{"formula": "MnPt (platinum manganese)", "sg": "No. 123", "xc": "r2SCAN", "average volume per atom [Å3/atom]": 15, "measured": "volume = 14.66 Å³/atom (diffraction)"}